rhombohedral SrBi3Fe3TiO12 (R3); r2SCAN+U; magnetic moment per atom 0.00 μ_B/atom
tetragonal Ta4V2FeCo (P4/mmm); DFT (r2SCAN); magnetic moment per atom 0.12 μ_B/atom
monoclinic Na2LiCdF6 (P21/c); DFT (r2SCAN); magnetic moment per atom 0.10 μ_B/atom
tetragonal Mn3As (I-4); DFT (r2SCAN); magnetic moment per atom 0.00 μ_B/atom
orthorhombic Mn4FePt3 (Pmmm); BEEF-vdW; magnetic moment per atom 2.11 μ_B/atom
MnNi4Ge (C2/m), (100) surface, 7.5 Å film; DFT (r2SCAN); magnetic moment per atom 0.96 μ_B/atom
monoclinic CaBi3Ru4O14 (C2); DFT (r2SCAN); magnetic moment per atom 0.03 μ_B/atom
orthorhombic NaCePd2In4 (Amm2); DFT (r2SCAN); magnetic moment per atom 0.14 μ_B/atom
Al4SiC2 (Fd-3m); DFT (r2SCAN); magnetic moment per atom 0.00 μ_B/atom
tetragonal EuNiGe3 (I4mm); BEEF-vdW; magnetic moment per atom 1.35 μ_B/atom [experiment: saturation moment per atom 1.4 μB (BaNiSn3-type tetragonal, single crystal, in a saturating field, 1.8 K, single-crystal magnetisation)]
RaMnCl5 (Cc); r2SCAN+U+rVV10; magnetic moment per atom 0.00 μ_B/atom
cubic Sc12Co6Ag (Im-3); DFT (r2SCAN); magnetic moment per atom 0.06 μ_B/atom
orthorhombic Ti6CrCo5 (Cmmm); DFT (r2SCAN); magnetic moment per atom 0.25 μ_B/atom
rhombohedral CsLa4As2Te3 (R-3m); DFT (r2SCAN); magnetic moment per atom 0.00 μ_B/atom
rhombohedral CsCo2AsBr8 (R-3); r2SCAN+U+rVV10; magnetic moment per atom 0.00 μ_B/atom
orthorhombic Ba4La2Cu6O13 (Fmmm); DFT (r2SCAN); magnetic moment per atom 0.00 μ_B/atom